Calculated properties

Task: estimate the DFT (r2SCAN) result for ScGa2AlN4 [Pmm2] (+2% uniaxial strain along [100]).
Answer: lattice constant a 3.288 Å, lattice parameter b 6.565 Å, unit-cell edge length c 4.445 Å, mass density 4.627 g/cm^3, mean nearest-neighbour distance 1.944 Å and shortest Al nearest-neighbour distance 1.877 Å

Q: What does DFT (r2SCAN) give for Ti1 V1 W1 [P3m1]?
A: The lattice constant a is 4.367 Å, the unit-cell edge length c is 2.760 Å, the mass density is 10.30 g/cm^3 and the mean nearest-neighbour distance is 2.654 Å.

Q: What does DFT (r2SCAN) give for Fe5Ga [Cmmm] (-1.6% biaxial strain in the (001) plane)?
A: The lattice constant a is 3.917 Å, the lattice parameter b is 11.71 Å, the unit-cell edge length c is 3.141 Å, the mass density is 8.043 g/cm^3, the mean nearest-neighbour distance is 2.489 Å and the shortest Ga nearest-neighbour distance is 2.510 Å.

Q: What does r2SCAN+D3(BJ) give for a substitutional Br impurity at the Se site in Mo2 S2 Se1 Te1 [P-6m2] (1 out of 6)?
A: The lattice constant a is 3.290 Å, the unit-cell edge length c is 25.98 Å, the average bond length at the dopant site (3 nearest neighbors) is 2.630 Å and the atomic volume change ΔΩ/Ω0 is 0.231 %.

Task: estimate the HSE06+D3 result for monoclinic Cu6Sn5.
Answer: lattice constant a 10.842 Å, lattice parameter b 7.145 Å, unit-cell edge length c 9.685 Å and angle between the a and c axes 98.82 °
Measurements on Cu6Sn5 (C2/c) find a = 11.022, b = 7.282, c = 9.827 Å (on the paper's own axes).

Q: What does DFT (r2SCAN) give for Ag5 Al2 [I4/mmm] (remark: doubtful: the k-mesh, or the interpolation on it, may be too coarse)?
A: The lattice constant a is 3.156 Å and the unit-cell edge length c is 23.22 Å.

Q: What does DFT-PBEsol give for N5 Nb4 V1 [Amm2]?
A: The lattice constant a is 2.816 Å, the lattice parameter b is 14.48 Å, the unit-cell edge length c is 5.014 Å, the mass density is 8.003 g/cm^3 and the mean nearest-neighbour distance is 2.169 Å.

Task: estimate the r2SCAN+D3(BJ) result for Hg3 P8 Zn1 [C2/m].
Answer: lattice constant a 9.523 Å, lattice parameter b 6.573 Å, unit-cell edge length c 7.827 Å, mass density 6.332 g/cm^3, mean nearest-neighbour distance 2.283 Å and angle β between the conventional lattice vectors a and c 101.6 °

Task: estimate the DFT (r2SCAN) result for F5 In2 Pd1 [P4/mmm] ((001) biaxial strain, ε = +2%).
Answer: lattice constant a 6.057 Å, unit-cell edge length c 4.213 Å, mass density 4.630 g/cm^3, mean nearest-neighbour distance 2.244 Å, shortest F nearest-neighbour distance 1.966 Å and d_max from F to its first coordination shell 2.107 Å

Q: What does DFT (r2SCAN) give for a substitutional Mn impurity at the Cu site in B1 C4 Cu1 N4 [P-43m] (1 out of 4)?
A: The lattice constant a is 5.405 Å, the average bond length at the dopant site (4 nearest neighbors) is 1.987 Å and the atomic volume change ΔΩ/Ω0 is 1.119 %.